First-principles data

DFT-r2SCAN gives AlRhO<sub>3</sub> (P6<sub>3</sub>/mmc, no. 194) (temperature: 300, grain: 20) a lattice thermal conductivity in its best direction at 300 K by the Boltzmann equation in r2SCAN of 128.35 W/(m K), a lattice thermal conductivity in its worst direction at 300 K by the Boltzmann equation in r2SCAN of 40.10 W/(m K), a ratio of the best direction's lattice thermal conductivity to the worst's at 300 K by the Boltzmann equation in r2SCAN of 3.20, a mean lattice thermal conductivity with one isotope of each element at 300 K by the Boltzmann equation in r2SCAN of 99.07 W/(m K), a mean width of the phonons, as a share of their frequency, at 300 K by the Boltzmann equation in r2SCAN of 0.4 % and a share of the lattice thermal conductivity that is tunnelling between modes at 300 K by the Boltzmann equation in r2SCAN of 0.0 %. r2SCAN, on the structure from r2SCAN gives Zn2SeS (P63mc) an electronic permittivity in r2SCAN of 5.88. r2SCAN+rVV10 gives Pd3C2O2 (P-31m) a share of sunlight that a flat surface absorbs of 57 %, a plasmonic quality −ε1/ε2 at 1064 nm of 0.00, a reflectance at 1064 nm of 37 %, a transmittance of daylight through a film 10 nm thick of 52 %, a contrast of the reflectance between polarisations at 1064 nm of 9 points and a ratio of the second-greatest to the greatest of the three principal plasma energies of 1. DFT-PBEsol gives SrAs (P-62m) (remark: without LO-TO splitting) a top optical phonon of 229 cm⁻¹. PET-MAD, on a structure that it relaxed and DFT didn't gives the (001) surface plane of Pd<sub>2</sub>Pt<sub>4</sub>Si<sub>3</sub> (C2/m, no. 12) an adsorption energy of O by a learned potential, which relaxed the structure of 0.48 eV, an adsorption energy of CO by a learned potential, which relaxed the structure of -1.00 eV and an adsorption energy of O less that of CO by a learned potential, which relaxed the structure of 1.48 eV. DFT-r2SCAN predicts that Ta3C2P (P63/mmc) has a net moment of 0.00 μB per atom. DFT-r2SCAN predicts that cubic Rb<sub>2</sub>Te (-2% uniaxial strain along [001]) has a volume of 51.8 Å³ per atom. rev-vdW-DF2 predicts that Hg<sub>3</sub>GeF<sub>6</sub> (R-3, no. 148) has a net moment of 0.00 μB per atom. DFT-PBEsol predicts that ZrNbMoC2 (R3m) has an elastic constant C33 of 423.7 GPa, an elastic constant C44 of 98.76 GPa, a Drude plasma energy (mean over directions) of 3.861 eV, a Drude plasma energy (in the basal plane) of 3.927 eV, a Drude plasma energy (along c) of 3.726 eV and a resistivity times mean free path, ρλ (mean over directions) of 17.65 10⁻¹⁶ Ω m². rVV10 predicts that LaPd<sub>2</sub>GaSb (Pma2, no. 28) (2 + 2 superlattice) (remark: doubtful: it includes the strain energy of another functional's geometry) has an energy of formation of -0.79 eV per atom. DFT (LDA) predicts that Cd<sub>2</sub>BiCl (R3m, no. 160) has a theoretical band gap of 0.00 eV. r2SCAN+rVV10 gives Cs<sub>2</sub>GeI<sub>2</sub>Br<sub>2</sub> (Fmm2, no. 42) a density of 4.28 g/cm³, an energy above competing phases of -8 meV/atom and a cohesive energy of 2.98 eV/atom. DFT-r2SCAN gives Gd<sub>2</sub>Cu<sub>3</sub>Sn<sub>6</sub> (I4mm, no. 107) a density of 8.13 g/cm³, an energy above competing phases of 20 meV/atom, a cohesive energy of 3.91 eV/atom and a states at Fermi level of 0.31 per eV per atom. DFT-r2SCAN predicts that TiMo (P21/m) has a volume of 15.9 Å³ per atom. r2SCAN+rVV10 predicts that Y<sub>4</sub>Cu<sub>2</sub>O<sub>9</sub> (I-42m, no. 121) (no spin) has a density of 5.04 g/cm³ and a cohesive energy of 6.15 eV/atom. r2SCAN+U predicts that CsCrV2O7 (P2/c) (remark: the magnetic order is undecided) has a largest atomic moment of 2.38 μB, a magnetisation of 0.24 T and a lead of parallel spins over the best other order of 0.0 meV per magnetic atom. DFT-r2SCAN gives SrNi (P6<sub>3</sub>/mmc, no. 194) a net moment of 0.09 μB per atom. r2SCAN+rVV10 predicts that VBr<sub>3</sub> (P-31m, no. 162) has a largest atomic moment of 1.82 μB and a magnetisation of 0.00 T. SCAN gives TaVN2 (Amm2) a density of states within about 0.2 eV of the Fermi level of 0.082 states/eV per atom. DFT-r2SCAN predicts that YHf<sub>3</sub>S<sub>6</sub> (C2/m, no. 12) has a width of the clear window above the lowest plasmon of 0.00 eV, a width of the hyperbolic range of photon energy of 0.77 eV, a chroma C* of 15, a lightness L* of 49, a redness a* of 12 and a yellowness b* of -9. DFT-PBE gives CaAuIn<sub>2</sub> (Cmcm, no. 63) a net moment of 0.00 μB per atom. LAK gives CoAl (Pm-3m, no. 221) (on the lattice of IrAl) a net moment of 0.35 μB per atom. r2SCAN, from the Fermi surface gives Th<sub>3</sub>Tc<sub>2</sub>Ge<sub>3</sub> (Cmcm, no. 63) a mean plasma frequency of 1.65 eV. rev-vdW-DF2 predicts that a sheet of GeBi<sub>2</sub>Te<sub>4</sub> (R3m, no. 160) (1 layer) (remark: doubtful) has a cleavage energy of 0.38 J/m². r2SCAN+rVV10 predicts that KNa<sub>2</sub>Bi<sub>3</sub> (P4/mmm, no. 123) has a width of the clear window above the lowest plasmon of 0.24 eV, a width of the hyperbolic range of photon energy of 2.23 eV, a chroma C* of 1, a lightness L* of 88, a redness a* of 0.00 and a yellowness b* of -1. r2SCAN+rVV10 predicts that KBiO<sub>2</sub> (C2/c, no. 15) has a theoretical band gap of 2.02 eV. PBEsol+DMFT at 600 K gives SrCuO<sub>2</sub> (Cmcm, no. 63) (double counting: following, kelvin: 600) a magnetic ions' share of the states at the poorer edge of that gap of 48 %. DFT-PBE gives Hg (Fd-3m, no. 227) a density of 9.97 g/cm³, an energy above competing phases of 7 meV/atom and a cohesive energy of 0.18 eV/atom. When Hg (solid, R-3m) is measured, the density is 14.26 g/cm³ (solid) and the cohesive energy is 68 kJ/mol. DFT-r2SCAN gives ScIr<sub>7</sub> (Fm-3m, no. 225) a mean absorption of a small sphere in water from 700 to 1350 nm of 2.3 μm² per μm³ and a mean absorption of a small sphere in water from 400 to 700 nm of 10.2 μm² per μm³. Boltzmann equation in PET-MAD, on a structure that the potential relaxed and DFT didn't predicts that NaAg<sub>2</sub>BiO<sub>4</sub> (P2/c, no. 13) (temperature: 300) has a mean lattice thermal conductivity at 300 K by the Boltzmann equation in a learned potential of 0.92 W/(m K), a lattice thermal conductivity in its best direction at 300 K by the Boltzmann equation in a learned potential of 1.20 W/(m K), a lattice thermal conductivity in its worst direction at 300 K by the Boltzmann equation in a learned potential of 0.77 W/(m K), a ratio of the best direction's lattice thermal conductivity to the worst's at 300 K by the Boltzmann equation in a learned potential of 1.57, a mean lattice thermal conductivity with one isotope of each element at 300 K by the Boltzmann equation in a learned potential of 0.92 W/(m K) and a mean width of the phonons, as a share of their frequency, at 300 K by the Boltzmann equation in a learned potential of 6.5 %. DFT-r2SCAN predicts that the (10-10) surface plane of 2H delafossite CuAlO<sub>2</sub> has a surface ionisation energy by the slab's functional of 5.26 eV and a surface electron affinity by the slab's functional of 3.01 eV. DFT-r2SCAN gives fcc Al (-0.5% uniaxial strain along [110]) a volume of 15.9 Å³ per atom. In experiments on unstrained Al (Fm-3m), the volume is 16.60 Å³/atom (diffraction).